First-principles data

tetragonal CoNiZn₂ [P4/mmm] by GGA-PBEsol => bulk modulus 181 GPa
C10H10K2O8S2 [P21/c] by r²SCAN+rVV10 => bulk modulus 21 GPa
tetragonal Ni₃Ga₂Al [P4/mmm] by r2SCAN meta-GGA => bulk modulus 178 GPa
monoclinic AgInTeSe [Cc] by r²SCAN+rVV10 => bulk modulus 49 GPa
tetragonal Zr₄Ti₃NbGe₄ [I-42m] by GGA-PBEsol => bulk modulus 143 GPa
tetragonal Nb₄TaMo₃ [P4/mmm] by PET-MAD-S 1.6 (machine-learned potential) => bulk modulus 143 GPa
B2 LuIr [Pm-3m] by r2SCAN meta-GGA => bulk modulus 160 GPa
CuHf4N3 [R-3m] by r²SCAN+rVV10 => bulk modulus 212 GPa
hexagonal ScPd₆Ge₂ [P-62m] by GGA-PBEsol => bulk modulus 161 GPa
C15 NbCr₂ [Fd-3m] by DFT-LDA => bulk modulus 260 GPa [measured: bulk modulus = 229.4 GPa (experiment quoted from Chu et al. 1995)]
tetragonal Ti₂Pt [I4/mmm] by MACE-MPA-0 (machine-learned potential) => bulk modulus 184 GPa
Ba2Zn3Ga4Sn [P-4m2] by r2SCAN meta-GGA => bulk modulus 52 GPa
tetragonal Sr₃Co₂O₄Cl₂ [I4/mmm] by r²SCAN+U => bulk modulus 73 GPa
rhombohedral MgCdTeSe [R3m] by r²SCAN+rVV10 => bulk modulus 45 GPa
rhombohedral Pd₃ZnSb₈ [R-3] by r2SCAN meta-GGA => bulk modulus 83 GPa
tetragonal TaNiIrAl [I-4m2] by r2SCAN meta-GGA => bulk modulus 234 GPa